Calculated properties

TaBiSr2O6 (space group No. 12) (on the lattice of Ba2BiTaO6) was studied in HSE06@PBE, where its computed bandgap energy equals 3.66 eV. Within mBJ, scheelite-type hafnium germanate is found to have a computed bandgap energy of 6.20 eV. Within HSE03, PdScGe (space group No. 189) (on the lattice of TiPdGe) is found to have a computed bandgap energy of 0.00 eV. Experiment gives unstrained PdScGe (P-62m) a band gap of 0 eV (a metal, no gap). IrTi3Nb2 (space group No. 166) was studied in HSE06 hybrid DFT, where its computed bandgap energy equals 0.00 eV.